Formula  Space group  System  experimental value  Method  Remark  Result
cubic K<sub>2</sub>MgZnF<sub>6</sub>  Fm-3m, cubic  -  -  r2SCAN meta-GGA  doubtful: it includes the strain energy of another functional's geometry  E<sub>form</sub> -3.19 eV atom⁻¹
NbSr$_{2}$HO$_{3}$  Immm, orthorhombic  -  -  r2SCAN meta-GGA  -  volume per atom 14.2 A^3/atom
orthorhombic MgS  Cmmm, orthorhombic  -  MgS (niningerite, Fm-3m): formation enthalpy = -348 kJ/mol, or -1.8 eV/atom (298.15 K)  r²SCAN+rVV10  -  E<sub>form</sub> -1.64 eV atom⁻¹
hexagonal LiO  P6<sub>3</sub>/mmc, hexagonal  under 4.5 GPa  LiO (P63/mmc) at ambient pressure: optical gap = 3.0 eV (powder, 295 K, UV/Vis diffuse reflectance)  HSEsol  -  calculated minimum direct energy gap 4.458 eV
CsAsSO6  Cmcm  -  -  r²SCAN+rVV10  -  density ρ 3.87 g/cm^3; decomposition energy ΔE<sub>d</sub> (compound minus competing phases) -4 meV per atom; cohesive energy E<sub>c</sub> 4.30 eV atom⁻¹
hexagonal SrZn  P6<sub>3</sub>/mmc, hexagonal  -  -  r2SCAN meta-GGA  -  density ρ 4.03 g/cm^3; cohesive energy E<sub>c</sub> 1.81 eV atom⁻¹; Fermi-level density of states 0.499 per eV per atom
ZrVS<sub>4</sub>  -  free-standing 2D crystal  -  r2SCAN meta-GGA  -  E<sub>vac</sub> − E<sub>F</sub> 6.27 eV
InSbSeTe<sub>2</sub>  -  free-standing 2D crystal, bilayer, parallel stacking, Te over Te  -  PBE+D3(BJ)  -  bilayer E<sub>bind</sub> per unit area 0.248 J/m^2
Cl<sub>6</sub>Li<sub>2</sub>Pt  Fm-3m, no. 225  -  -  PET-OMat-S (machine-learned potential)  without LO-TO splitting  highest optical phonon frequency at Γ 348 cm⁻¹
Al3Ag  Pm-3m  -  -  DFT (PBEsol)  doubtful  G<sub>H</sub> 23.34 GPa; aggregate Young's modulus Y (VRH) 64.53 GPa; polycrystalline Poisson's ratio ν (Hill average) 0.382; polycrystalline longitudinal sound velocity 5.066 km s⁻¹; transverse acoustic velocity v<sub>T</sub> in polycrystalline form 2.211 km s⁻¹; Debye temperature (elastic) 292.5 K
Hg2MoO5  C2  -  -  a learned potential, which relaxed it where DFT didn't  -  MLFF-relaxed volume 15.36 A^3/atom; E<sub>form</sub> (relaxed and evaluated with an ML potential) -1.130 eV atom⁻¹; MLIP hull distance at the MLIP-optimized geometry 136 meV per atom
tetragonal Cs<sub>7</sub>Fe<sub>4</sub>As<sub>4</sub>I<sub>5</sub>  P4/mmm, tetragonal  -  -  r2SCAN meta-GGA  -  volume per atom 35.1 A^3/atom